{"compound": "triclinic WMg2CuO6", "space_group": "No. 1", "method": "r2SCAN+U", "cell volume per atom [Å³ per atom]": 11}
{"compound": "monoclinic C6H16I2N2Pd", "space_group": "No. 15", "method": "r2SCAN+rVV10", "magnitude of the I quadrupole coupling constant [MHz]": 963, "highest ν_NQR(I) [MHz]": 287}
{"compound": "O3-RhNaO2", "space_group": "No. 166", "system": "positive charge carriers (holes)", "method": "r2SCAN + spin-orbit coupling", "remark": "The undoped crystal's own electrons and holes change the coefficient by 10 μV/K or more up to 10¹⁸ per cm³ at 900 K, and the second set's often at heavier doping and lower temperature too. Those values hang on the gap, and on giving electrons and holes the same relaxation time. r2SCAN usually makes a gap too narrow. HSE06 gives these bands a gap of 3.22 eV; The holes are so heavy that they may hop rather than move in bands, which the calculation assumes", "highest power factor normalised by the relaxation time at room temperature [×10¹⁰ W/(m K² s)]": 21, "highest power factor normalised by the relaxation time at 600 K [×10¹⁰ W/(m K² s)]": 32, "highest power factor normalised by the relaxation time at 900 K [×10¹⁰ W/(m K² s)]": 36}
{"compound": "tetragonal SnGaS2", "space_group": "No. 140", "method": "r2SCAN", "zz component of the S electric-field-gradient tensor in its principal axis system [×10²¹ V/m²]": 4.99, "EFG asymmetry (S)": 0.80, "magnitude of the S quadrupole coupling constant [MHz]": 8.37, "highest ν_NQR(S) [MHz]": 4.61}
{"compound": "orthorhombic Y2BaGeN4", "space_group": "No. 63", "method": "r2SCAN", "shear modulus [GPa]": 85.0, "E [GPa]": 211, "Poisson ratio (ν)": 0.24, "mass density [g/cm^3]": 5.95, "K [GPa]": 134, "A^U": 0.15}
{"compound": "tetragonal tungsten bronze Ta5Ba3O15", "system": "(100) slab, TaO (out of TaO2) termination above O (out of TaO2), Ba, O, O, TaO, O, O, BaTaO, O, O, TaO, O, O, Ba and TaO2", "method": "r2SCAN", "directionally averaged tensile surface stress [N/m]": 0.4}
{"compound": "rhombohedral HfLa2CaO6", "space_group": "No. 146", "method": "r2SCAN", "position of the strongest infrared absorption band [1/cm]": 309, "band strength A of the most intense IR absorption [km/mol]": 4401, "total IR intensity [km/mol]": 9415, "wavenumber of the highest-lying longitudinal polar phonon [1/cm]": 669}
{"compound": "orthorhombic Zn2Cu3La", "space_group": "No. 63", "method": "r2SCAN", "450 nm reflectance [%]": 52, "550 nm reflectance [%]": 61, "633 nm reflectance [%]": 61, "650 nm reflectance [%]": 62}
{"compound": "orthorhombic YLaTe3", "space_group": "No. 63", "method": "r2SCAN", "shear modulus [GPa]": 20, "E [GPa]": 52}
{"compound": "monoclinic WPb2O5", "space_group": "No. 12", "observed": "band gap 3.9 eV (powder, UV/Vis reflectance absorption edge)", "method": "HSE06", "theoretical Eg [eV]": 4.0}
{"compound": "trigonal Zn6CuZr2", "space_group": "No. 164", "method": "r2SCAN", "real part of the dielectric function at 633 nm": -4.7, "imaginary part of the dielectric function at 633 nm": 15}
{"compound": "orthorhombic Zn3Au2Mn", "space_group": "No. 65", "method": "r2SCAN + spin-orbit coupling", "μ_orb of Au (spins ∥ c) [μB]": 0.022}
{"compound": "orthorhombic RbSO2Br", "space_group": "No. 59", "method": "r2SCAN+rVV10", "zz component of the O electric-field-gradient tensor in its principal axis system [×10²¹ V/m²]": -9.45, "EFG asymmetry (O)": 0.64, "magnitude of the O quadrupole coupling constant [MHz]": 5.85, "highest ν_NQR(O) [MHz]": 1.64}
{"compound": "ErPt2Si2", "space_group": "P4/nmm", "method": "r2SCAN", "Pt–Si nearest-neighbor distance [Å]": 2.36, "Er–Si nearest-neighbor distance [Å]": 3.14}
{"compound": "a-O0.625Al0.25Hf0.125", "system": "Ba_Al center, mean over sites", "method": "HSE06", "remark": "this method missed its lab check; a learned potential made the glass", "vertical charge transition level above the VBM, charge 0 to -1 [eV]": 3.02, "vertical defect level below Ec, charge state 0 to -1 [eV]": 2.71}
{"compound": "rhombohedral Sb", "space_group": "No. 166", "system": "Au_Sb center, 1.85% Au", "method": "AM05", "N(E) within ~0.4 eV of EF [states/eV per atom]": 0.274}
{"compound": "triclinic Nb3VP6O24", "space_group": "No. 1", "method": "r2SCAN+U", "ratio of bulk modulus to shear modulus": 1.73, "longitudinal wave velocity [km s⁻¹]": 6.42, "transverse sound velocity [km s⁻¹]": 3.67, "mean sound velocity vm [km s⁻¹]": 4.07, "Debye temperature θD [K]": 501, "κL,min [W/mK]": 1.3}
{"compound": "tetragonal GaRu2Sc", "space_group": "No. 123", "method": "r2SCAN", "cell volume per atom [Å³ per atom]": 15}
{"compound": "ScMo2", "space_group": "Fd-3m", "method": "r2SCAN", "zz component of the Sc electric-field-gradient tensor in its principal axis system [×10²¹ V/m²]": 0.00, "zz component of the Mo electric-field-gradient tensor in its principal axis system [×10²¹ V/m²]": -2.19, "EFG asymmetry (Mo)": 0.00, "magnitude of the Mo quadrupole coupling constant [MHz]": 1.17, "highest ν_NQR(Mo) [MHz]": 0.350}
{"compound": "monoclinic Na2NbO6As", "space_group": "No. 15", "method": "r2SCAN", "mean net atomic charge of Na from Bader analysis [e]": 0.90, "mean net atomic charge of Nb from Bader analysis [e]": 2.85, "mean net atomic charge of As from Bader analysis [e]": 2.83, "mean net atomic charge of O from Bader analysis [e]": -1.25}
{"compound": "MgCdS2", "space_group": "P1", "method": "r2SCAN", "single-crystal elastic constant C44 [GPa]": 24.6, "single-crystal elastic constant C55 [GPa]": 10.4, "single-crystal elastic constant C66 [GPa]": 19.0, "single-crystal elastic constant C14 [GPa]": 0.1, "single-crystal elastic constant C15 [GPa]": -0.4, "single-crystal elastic constant C16 [GPa]": -0.1}
{"compound": "monoclinic YAcRb2Te3S", "space_group": "No. 6", "method": "PBEsol", "theoretical Eg [eV]": 1.4}
{"compound": "hexagonal Sn5Ca", "space_group": "No. 191", "method": "r2SCAN", "density of states at the Fermi energy [per eV per atom]": 0.44}
{"compound": "trigonal PbInYCl6", "space_group": "No. 149", "method": "PBEsol", "direction-averaged hole mass mh (harmonic mean) [m₀]": 1.713}